Formula & Space group & System & Functional & Remark & Result & observed \\
\hline
LiMgN & F-43m & - & DFT (PBEsol) & - & Hill shear modulus 84.80 GPa; E_VRH 199.4 GPa; elastic stiffness coefficient c11 268.5 GPa; elastic stiffness coefficient c12 19.57 GPa; elastic stiffness coefficient c44 65.29 GPa & - \\
TaP & Fdd2 & - & DFT (PBEsol) & - & Hill shear modulus 130.2 GPa; E_VRH 326.3 GPa; ν_VRH 0.253; aggregate compressional wave velocity V_P 5.882 km/s; polycrystalline transverse sound velocity 3.382 km/s; Debye temperature from elastic constants 448.9 K & - \\
ZnSiN2 & R-3m & -1.5% uniaxial strain along [1-100] & DFT (PBEsol) & - & Hill shear modulus 130.3 GPa; E_VRH 335.4 GPa; elastic strain energy 3.221 meV per atom; uniaxial stress (tension positive) -7.524 GPa; ν_VRH 0.287 & - \\
CHfN2Ti2 & P3m1 & - & PET-OMAD-S (machine-learned potential) & - & Hill shear modulus 167.3 GPa; E_VRH 410.4 GPa; elastic stiffness coefficient c11 462.4 GPa; elastic stiffness coefficient c12 131.1 GPa; elastic stiffness coefficient c13 156.2 GPa; elastic stiffness coefficient c33 434.6 GPa & - \\
Pd2CuIn & P-6m2 & - & PET-OMAD-S (machine-learned potential) & - & Hill shear modulus 31.10 GPa; E_VRH 86.44 GPa; elastic stiffness coefficient c11 141.9 GPa; elastic stiffness coefficient c12 107.0 GPa; elastic stiffness coefficient c13 124.8 GPa; elastic stiffness coefficient c33 239.6 GPa & - \\
Co6Ni3TaV2 & R-3m & - & SevenNet-0 (machine-learned potential) & - & Hill shear modulus 61.88 GPa; E_VRH 169.9 GPa; elastic stiffness coefficient c11 317.9 GPa; elastic stiffness coefficient c12 206.8 GPa; elastic stiffness coefficient c13 147.3 GPa; elastic stiffness coefficient c33 359.7 GPa & - \\
ZnSe & Cmc21 & - & PET-OMAD-S (machine-learned potential) & - & Hill shear modulus 29.01 GPa; E_VRH 75.63 GPa; ω_max(Γ) of the simulation cell 215.7 cm⁻¹; ν_VRH 0.304; aggregate compressional wave velocity V_P 4.382 km/s; polycrystalline transverse sound velocity 2.327 km/s & ZnSe (F-43m): shear modulus 29.1 GPa, Young's modulus 70.3 GPa, longitudinal speed of sound 4.58 km/s, transverse speed of sound 2.46 km/s; ZnSe (zinc blende, F-43m): Poisson's ratio 0.28 \\
Hf3Ge & Pm-3n & - & PET-OMAD-S (machine-learned potential) & - & Hill shear modulus 50.50 GPa; E_VRH 131.6 GPa; elastic stiffness coefficient c11 218.8 GPa; elastic stiffness coefficient c12 57.64 GPa; elastic stiffness coefficient c44 36.58 GPa; ν_VRH 0.303 & - \\
SSeZn2 & P3m1 & - & DFT (PBEsol) & - & Hill shear modulus 30.61 GPa; E_VRH 80.39 GPa; elastic stiffness coefficient c11 114.8 GPa; elastic stiffness coefficient c12 54.56 GPa; elastic stiffness coefficient c13 42.47 GPa & - \\
hcp Hf & P63/mmc & - & PET-OMAD-S (machine-learned potential) & - & Hill shear modulus 45.24 GPa; E_VRH 117.1 GPa; elastic stiffness coefficient c11 154.2 GPa; elastic stiffness coefficient c12 62.70 GPa; elastic stiffness coefficient c13 61.53 GPa; elastic stiffness coefficient c33 175.7 GPa & shear modulus 55.8 GPa (polycrystal average from elastic constants), Young's modulus 138 GPa (hexagonal, 298 K), C11 181.1 GPa (single crystal, 300 K), C12 77.2 GPa (single crystal, 300 K), C13 66.1 GPa (hcp, single crystal, 298 K, contains 4.1 mass% Zr), C33 196.9 GPa (hcp, single crystal, 298 K, contains 4.1 mass% Zr) \\
GaO4TlZn & R3m & - & SevenNet-0+D3(BJ) (machine-learned potential) & - & Hill shear modulus 40.36 GPa; E_VRH 111.5 GPa; elastic stiffness coefficient c11 212.9 GPa; elastic stiffness coefficient c12 140.2 GPa; elastic stiffness coefficient c13 124.4 GPa; elastic stiffness coefficient c33 205.8 GPa & - \\
MgSe3Te2Zn4 & R3m & - & SevenNet-l3i5 (machine-learned potential) & - & Hill shear modulus 19.31 GPa; E_VRH 51.03 GPa; elastic stiffness coefficient c11 77.28 GPa; elastic stiffness coefficient c12 34.55 GPa; elastic stiffness coefficient c13 29.07 GPa; elastic stiffness coefficient c33 88.05 GPa & - \\
IIn & P63/mmc & - & MACE-MPA-0 (machine-learned potential) & doubtful: it relaxed to a cell whose proportions differ from the given one's by over 8% & Hill shear modulus 5.34 GPa; E_VRH 14.30 GPa; elastic stiffness coefficient c11 18.14 GPa; elastic stiffness coefficient c12 11.53 GPa; elastic stiffness coefficient c13 13.77 GPa; elastic stiffness coefficient c33 21.10 GPa & - \\
fcc Rh & - & under 10 GPa & PET-OMAD-S (machine-learned potential) & - & Hill shear modulus 203.9 GPa; E_VRH 513.9 GPa; elastic stiffness coefficient c11 573.0 GPa; elastic stiffness coefficient c12 248.5 GPa; elastic stiffness coefficient c44 237.7 GPa; ν_VRH 0.260 & Rh (Fm-3m) at ambient pressure: shear modulus 153 GPa, C12 194 GPa (single crystal), C44 184 GPa (single crystal); Rh (fcc, Fm-3m) at ambient pressure: Young's modulus 379 GPa (293 K), C11 413 GPa (300 K), Poisson's ratio 0.26 (293 K) \\
CCaN2 & R-3m & - & PET-OMat-S (machine-learned potential) & - & Hill shear modulus 22.60 GPa; E_VRH 60.94 GPa; elastic stiffness coefficient c11 95.47 GPa; elastic stiffness coefficient c12 31.69 GPa; elastic stiffness coefficient c13 49.57 GPa; elastic stiffness coefficient c33 191.3 GPa & - \\
TeZn & F-43m & (111) plane strained biaxially by -0.5% & DFT (PBEsol) & - & Hill shear modulus 24.22 GPa; E_VRH 63.19 GPa; elastic strain energy 0.813 meV per atom; ν_VRH 0.304; aggregate compressional wave velocity V_P 3.860 km/s & TeZn (F-43m): Young's modulus 61 GPa (literature aggregate value); unstrained TeZn (F-43m): shear modulus 23.5 GPa, Poisson's ratio 0.3 (isotropic average of measured elastic constants), longitudinal speed of sound 3.8 km/s (298 K) \\
Al2CuRh & Fm-3m & - & PET-OMat-S (machine-learned potential) & - & Hill shear modulus 51.01 GPa; E_VRH 137.6 GPa; elastic stiffness coefficient c11 178.8 GPa; elastic stiffness coefficient c12 138.0 GPa; elastic stiffness coefficient c44 92.58 GPa; ν_VRH 0.349 & - \\
L12 LaSn3 & Pm-3m & - & PET-OMAD-S (machine-learned potential) & - & Hill shear modulus 16.51 GPa; E_VRH 45.28 GPa; elastic stiffness coefficient c11 67.58 GPa; elastic stiffness coefficient c12 53.94 GPa; elastic stiffness coefficient c44 29.41 GPa; ν_VRH 0.371 & Young's modulus 64 GPa (nanoindentation), C11 70.5 GPa (295 K, inelastic neutron scattering), C12 42 GPa (295 K, inelastic neutron scattering), C44 33.5 GPa (295 K, inelastic neutron scattering) \\
CuAu-ordered AsGa2P & - & (001) plane strained biaxially by -2% & DFT (PBEsol) & - & Hill shear modulus 48.26 GPa; E_VRH 121.8 GPa; elastic stiffness coefficient c11 163.2 GPa; elastic stiffness coefficient c12 31.90 GPa; elastic stiffness coefficient c13 59.87 GPa & - \\
HfSiC2 & P-4m2 & - & PW91 & - & Hill shear modulus 44.47 GPa; E_VRH 122.5 GPa; elastic stiffness coefficient c11 310.2 GPa; elastic stiffness coefficient c12 58.91 GPa; elastic stiffness coefficient c13 122.5 GPa; elastic stiffness coefficient c33 275.4 GPa & - \\
Ge-I & - & under 4.5 GPa & PET-OMAD-S (machine-learned potential) & - & Hill shear modulus 40.55 GPa; E_VRH 104.8 GPa; elastic stiffness coefficient c11 122.1 GPa; elastic stiffness coefficient c12 65.10 GPa; elastic stiffness coefficient c44 51.37 GPa; ν_VRH 0.292 & Ge (Fd-3m) at ambient pressure: Young's modulus 130 GPa, C11 128.35 GPa (single crystal, 298 K), C12 48.3 GPa (single crystal, 300 K), C44 66.8 GPa (single crystal, 298 K), Poisson's ratio 0.28; Ge (diamond, Fd-3m) at ambient pressure: shear modulus 56.6 GPa (isotropic polycrystal average) \\